Calculated properties

DFT-PBEsol predicts that Cs<sub>2</sub>HgTe<sub>2</sub> (I4/mmm) (remark: without LO-TO splitting) has a highest phonon wavenumber at q = 0 (without LO–TO splitting) of 209 1/cm.

DFT (LDA) gives ZrNiCuSi2 (I-4m2) (remark: without LO-TO splitting) a highest phonon wavenumber at q = 0 (without LO–TO splitting) of 522 1/cm.

DFT-PBEsol predicts that PdNi2Al (P4/mmm) (remark: without LO-TO splitting) has a highest phonon wavenumber at q = 0 (without LO–TO splitting) of 310 1/cm.

DFT-PBEsol gives ordered Al<sub>0.5</sub>Ga<sub>1.5</sub>NAs (P3m1) (remark: without LO-TO splitting) a highest phonon wavenumber at q = 0 (without LO–TO splitting) of 602 1/cm.

DFT-PBEsol gives Sr2HfSe4 (I4/mmm) (remark: without LO-TO splitting) a highest phonon wavenumber at q = 0 (without LO–TO splitting) of 260 1/cm.

DFT-PBEsol gives Li2TaNbO6 (Imm2) (remark: without LO-TO splitting) a highest phonon wavenumber at q = 0 (without LO–TO splitting) of 954 1/cm.

r²SCAN+D3(BJ) gives C<sub>18</sub>H<sub>10</sub>Te<sub>4</sub> (P-1) (at 4.5 GPa) (remark: without LO-TO splitting) a highest phonon wavenumber at q = 0 (without LO–TO splitting) of 3271 1/cm.

DFT-r2SCAN gives ordered Cs<sub>1.5</sub>K<sub>0.5</sub>LiP (Pm) (remark: without LO-TO splitting) a highest phonon wavenumber at q = 0 (without LO–TO splitting) of 512 1/cm.

HSE12 predicts that Au<sub>2</sub>Pd<sub>3</sub>Ti (Cmmm) (remark: without LO-TO splitting) has a highest phonon wavenumber at q = 0 (without LO–TO splitting) of 221 1/cm.

DFT-PBEsol gives Au<sub>4</sub>BiIn<sub>4</sub>Sb<sub>3</sub> (P-43m) (remark: without LO-TO splitting) a highest phonon wavenumber at q = 0 (without LO–TO splitting) of 138 1/cm.

DFT-r2SCAN gives Pb3Sn2SeTe4 (I4mm) (at 3 GPa) (remark: without LO-TO splitting) a highest phonon wavenumber at q = 0 (without LO–TO splitting) of 130 1/cm.

DFT-PBEsol gives Fe<sub>2</sub>S<sub>3</sub> (diiron trisulfide) (P2<sub>1</sub>/m) (remark: without LO-TO splitting) a highest phonon wavenumber at q = 0 (without LO–TO splitting) of 421 1/cm.

PET-MAD-S 1.6 (machine-learned potential) predicts that Ti4C3N (P4/mmm) (remark: without LO-TO splitting) has a highest phonon wavenumber at q = 0 (without LO–TO splitting) of 623 1/cm.

r²SCAN+U gives tetragonal Ca<sub>3</sub>Mn<sub>2</sub>Ge<sub>3</sub>O<sub>12</sub> garnet (remark: without LO-TO splitting) a highest phonon wavenumber at q = 0 (without LO–TO splitting) of 815 1/cm.

DFT-r2SCAN gives Au<sub>4</sub>Zn<sub>3</sub> (I4/mmm) (remark: without LO-TO splitting) a highest phonon wavenumber at q = 0 (without LO–TO splitting) of 173 1/cm.

DFT-HSE06 predicts that K<sub>2</sub>PbCl<sub>6</sub> (potassium hexachloroplumbate(IV)) (P-3m1) (remark: without LO-TO splitting) has a highest phonon wavenumber at q = 0 (without LO–TO splitting) of 284 1/cm.

PET-MAD-S 1.6+D3(BJ) (machine-learned potential) predicts that Ga9NAs8 (P31m) (+0.8% biaxial strain in the (10-10) plane) (remark: without LO-TO splitting) has a highest phonon wavenumber at q = 0 (without LO–TO splitting) of 466 1/cm.

MACE-MPA-0 (machine-learned potential) predicts that PbTe (lead monotelluride) (P6<sub>3</sub>/mmc) (+2.4% biaxial strain in the (11-20) plane) (remark: without LO-TO splitting) has a highest phonon wavenumber at q = 0 (without LO–TO splitting) of 98 1/cm. When unstrained PbTe (Fm-3m) is measured, the highest zone-centre phonon is 31.69 cm⁻¹ (300 K, zone-centre TO phonon).

DFT-PBEsol gives cotunnite HfO2 (Pnma) (+2.4% biaxial strain in the (001) plane) (remark: without LO-TO splitting) a highest phonon wavenumber at q = 0 (without LO–TO splitting) of 680 1/cm. In experiments on unstrained HfO2 (P21/c), the highest zone-centre phonon is 773 cm⁻¹ (Raman scattering).

HISS predicts that F<sub>6</sub>MoV (R-3) (+2.25% uniaxial strain along [11-20]) (remark: without LO-TO splitting) has a highest phonon wavenumber at q = 0 (without LO–TO splitting) of 661 1/cm.

DFT-r2SCAN predicts that Ba<sub>2</sub>CdO<sub>6</sub>W (C2/m) (remark: without LO-TO splitting) has a highest phonon wavenumber at q = 0 (without LO–TO splitting) of 831 1/cm. In the lab, Ba2CdO6W (Fm-3m) shows a highest zone-centre phonon of 845 cm⁻¹ (powder, Raman).

PBEsol+D3(BJ)-ATM+SOC gives RbAgPo (P4/nmm) (remark: without LO-TO splitting) a highest phonon wavenumber at q = 0 (without LO–TO splitting) of 108 1/cm.

DFT-HSE06 gives K4NiP2S8 (P-1) (remark: without LO-TO splitting) a highest phonon wavenumber at q = 0 (without LO–TO splitting) of 605 1/cm.

DFT-r2SCAN gives ordered Sn<sub>0.125</sub>Si<sub>0.375</sub>Ge<sub>0.5</sub> (P3m1) (at 0.5 GPa) (remark: without LO-TO splitting) a highest phonon wavenumber at q = 0 (without LO–TO splitting) of 459 1/cm.